DFT results

With r²SCAN, we obtain for Hf2PdZn (space group P4/mmm) a volume of 17.9 Å³/atom.

Calculations on monoclinic Ca3Ge2Si2 (space group C2/m, no. 12) with r²SCAN yield a states at the Fermi level per eV per atom of its element (Ca 3d) of 0.21, a states at the Fermi level per eV per atom of its element (Ge 4s) of 0.013, a states at the Fermi level per eV per atom of its element (Ge 4p) of 0.19 and a states at the Fermi level per eV per atom of its element (Si 3p) of 0.25.

With r²SCAN, we obtain for orthorhombic Sc2ZrIr (space group Cmcm, no. 63) (remark: metallic, and in good metals electrons carry most of the heat) a bulk over shear modulus of 3.03, a longitudinal sound speed of 4.08 km/s, a transverse sound speed of 1.95 km/s, a mean sound speed of 2.19 km/s, a Debye temperature of 236 K and a minimum lattice thermal conductivity of 0.58 W/(m K).

With r²SCAN, we obtain for tetragonal HfTiPd (space group P4/mmm, no. 123) a states at the Fermi level of 0.64 per eV per atom.

Calculations on monoclinic NaBiMnSe3 (space group P2_1/m, no. 11) with r2SCAN+rVV10 yield an energy of formation of -0.82 eV/atom.

Calculations on tetragonal TbCoSi3 (space group I4mm, no. 107) with r2SCAN + SOC (remark: The undoped crystal's own electrons and holes change the coefficient by 10 μV/K or more up to 10²¹ per cm³ at 300 K, up to 10²¹ at 600 K and up to 10²¹ at 900 K, and the second set's often at heavier doping and lower temperature too. Those values, of which some even have their sign reversed, hang on the overlap, and on giving electrons and holes the same relaxation time) yield a undoped Seebeck coefficient (300 K) of 1 μV/K, a undoped Seebeck coefficient (600 K) of 0 μV/K and a undoped Seebeck coefficient (900 K) of -1 μV/K.

With r2SCAN+U+rVV10, we obtain for Cs2NaMoCl6 double perovskite (space group Fm-3m) a volume of 27.9 Å³/atom.

With r2SCAN+rVV10, we obtain for Hg8Cd3MoTe12 (space group P1) a net moment of 0.00 μB/atom.

Calculations on the tetragonal MgTiVO4 (001) surface (space group P4_122, no. 91) with r²SCAN (remark: on (001), with the saddle 0.10 eV below the gas) yield a barrier to splitting gaseous NH3 in r2SCAN of 0.00 eV.

With r2SCAN+rVV10, we obtain for monoclinic K3SmDy2S6 (space group C2/m, no. 12) a mean Bader basin volume (K) of 20.7 Å³, a mean Bader basin volume (Sm) of 17.7 Å³, a mean Bader basin volume (Dy) of 15.8 Å³ and a mean Bader basin volume (S) of 33.0 Å³.

Calculations on the (100) surface of Mg7NiO8 (space group Fm-3m) (slab: large) with r²SCAN yield an adsorption energy of H by r2SCAN of 0.72 eV.

With r²SCAN, we obtain for Ti5Pt2C3 (space group R-3m) (remark: metallic, and in good metals electrons carry most of the heat) a bulk over shear modulus of 2.49, a longitudinal sound speed of 6.14 km/s, a transverse sound speed of 3.14 km/s, a mean sound speed of 3.52 km/s, a Debye temperature of 451 K and a minimum lattice thermal conductivity of 1.3 W/(m K).

With HSE06, we obtain for the (010) surface of Sr3Ga4O9 (space group P-1) (ending in O over Ga, from the bulk band edges) a surface electron affinity of 2.65 eV.

With mBJ, we obtain for trigonal NaLiZnSe2 (space group P3m1, no. 156) a mean electron mass of 0.24 m_e.

With r²SCAN, we obtain for cubic VMoCr2 (space group Fm-3m, no. 225) a plasma frequency of 5.63 eV, a rms Fermi velocity of 6.13 ×10⁵ m/s, a resistivity times mean free path of 9.93 ×10⁻¹⁶ Ω m² and a spin polarisation of current of -46 %.

Calculations on the (010) surface of Sc6IrAg5 (space group Cmmm) (21.4 Å film) with r2SCAN+D3(BJ)+SOC yield a density of states within about 0.2 eV of the Fermi level of 0.731 states/eV per atom.

Calculations on monoclinic KVTeO5 (space group P2_1/c, no. 14) (pH: 7) with a Pourbaix diagram (r2SCAN+rVV10, with tabulated energies of ions and oxides) yield a driving force to decompose in water at pH 7 and 1.23 V of 0.13 eV per atom, a share of its atoms other than O and H that dissolve or leave as gas at pH 7 and 1.23 V of 100 % and a volume of the solids with oxygen that it turns into at pH 7 and 1.23 V, over its own of 0.0.

With r²SCAN, we obtain for hexagonal Sc3IrIn3Ge2 (space group P-62m, no. 189) an absorption of a small sphere in water (400 to 700 nm) of 9.0 μm²/μm³ and an absorption of a small sphere in water (700 to 1350 nm) of 3.3 μm²/μm³.

With PET-OMAD-S (machine-learned potential), we obtain for Na2HgSiS4 (space group I-42m) (-4.5% uniaxial strain along [110]) a lowest optical phonon at the zone centre (negative if imaginary) of 30.80 cm⁻¹.

Calculations on rhombohedral NaCd4P3 (space group R-3m, no. 166) with r2SCAN shifted to the HSE06 gap yield a refractive index at 589 nm (across c) of 4.22 and a refractive index at 589 nm (along c) of 4.19.

With r²SCAN, we obtain for tetragonal TiCuGe2 (space group P4/nmm, no. 129) a permittivity at 633 nm (ε1) of 5.5 and a permittivity at 633 nm (ε2) of 26.

With r²SCAN, we obtain for orthorhombic BeSeO3·H2O (space group P2_12_12_1, no. 19) a strongest infrared line of 3362 cm-1, a strongest infrared line's intensity of 1427 km/mol, a total infrared intensity of 8139 km/mol and a highest polar longitudinal frequency of 3409 cm-1.

With r²SCAN, we obtain for monoclinic Ti3Zn2Al4 (space group C2/m, no. 12) a field gradient Vzz (Zn) of 2.29 ×10²¹ V/m², a field gradient's asymmetry (Zn) of 0.03, a quadrupole coupling size (Zn) of 6.76 MHz and a highest NQR line (Zn) of 2.03 MHz.

Calculations on hexagonal Y2ZnAl3 (space group P6_3/mmc, no. 194) with r²SCAN yield a mean Bader basin volume (Y) of 17.1 Å³, a mean Bader basin volume (Zn) of 21.9 Å³ and a mean Bader basin volume (Al) of 21.0 Å³.

With r2SCAN+rVV10, we obtain for orthorhombic TlAgUS3 (space group Cmcm, no. 63) a magnetisation of 0.16 T.

With r²SCAN, we obtain for SrGa2Sb2 (space group P2/m) a density of 5.30 g/cm³, an energy above competing phases of -1 meV/atom and a cohesive energy of 3.11 eV/atom.

With r²SCAN, we obtain for cubic V6NiGe (space group Pm-3, no. 200) a net moment of 0.39 μB/atom.

Calculations on tetragonal Ba2CuInO3S (space group P4/nmm, no. 129) ([110]–[001] shear strain: +3%) with MN15 yield a median energy of the optical transitions of 9.692 eV.

Calculations on P on Ge's site next to a vacancy of Si in zinc-blende SiGe (space group F-43m) (an ordered alloy) with HSE06 (remark: another spin is within 0.1 eV) yield a net spin moment (charge -1) of 2 μB.

Calculations on trigonal BaTa2O6 (space group P-31m, no. 162) with r²SCAN yield a density of 7.02 g/cm³, an energy above competing phases of 17 meV/atom and a cohesive energy of 7.15 eV/atom. In experiments on BaTa2O6 (hexagonal, P6/mmm), the density is 7.65 g/cm³ (experimental density).

With r²SCAN, we obtain for cubic ZrNbV4 (space group F-43m, no. 216) (uniaxial [111] strain of -0.5%) a lowest optical phonon at the zone centre (negative if imaginary) of 154.1 cm⁻¹.

Calculations on the hexagonal ScAlSi (10-10) surface (space group P-62m, no. 189) with r²SCAN yield a surface energy of 1.29 J/m2.